Computed values

Within derived from a sum over the Fermi surface (r2SCAN on LDA's structure, without spin-orbit coupling), ReTe2W (space group Pm) is found to have an ω_p,max/ω_p,mid of 9.4.
Cd3PoTe3Tl2 (space group P21/m) was studied in r2SCAN+rVV10, where its density equals 7.13 g/cc, its energy above the convex hull of competing phases equals 51 meV per atom and its E_coh per atom equals 2.44 eV atom⁻¹.
Within PET-OMAD-S (machine-learned potential), BeHfSi (space group P63/mmc) is found to have a C44 of 134.2 GPa, a VRH Poisson's ratio of 0.168, a longitudinal sound speed in the polycrystalline material of 5.982 km s⁻¹, a transverse elastic wave velocity in the polycrystal of 3.779 km s⁻¹ and a Debye temperature (elastic) of 515.7 K.
Cu2Si2Th (space group I4/mmm) was studied in AM05, where its mean density of states in a window of roughly ±0.4 eV centred on E_F equals 0.306 states/eV per atom.
TiIrGe (space group Pnma) was studied in DFT-r2SCAN, where its density equals 11.37 g/cc, its energy above the convex hull of competing phases equals -74 meV per atom, its E_coh per atom equals 6.01 eV atom⁻¹ and its density of states at the Fermi level equals 0.77 per eV per atom.
Within LAK, Be2CaN2 (space group I4/mcm) is found to have an atomic volume of 10.6 Å³ per atom. In the lab, it shows a volume of 10.64 Å³/atom (diffraction).
Within DFT-PBE, post-perovskite CaO3Pt is found to have a density of 7.99 g/cc, an energy above the convex hull of competing phases of 12 meV per atom and an E_coh per atom of 4.94 eV atom⁻¹.
Within DFT-r2SCAN, Fe3Si2Y (space group P6/mmm) is found to have a density of 6.03 g/cc, an E_coh per atom of 5.03 eV atom⁻¹ and a density of states at the Fermi level of 0.201 per eV per atom.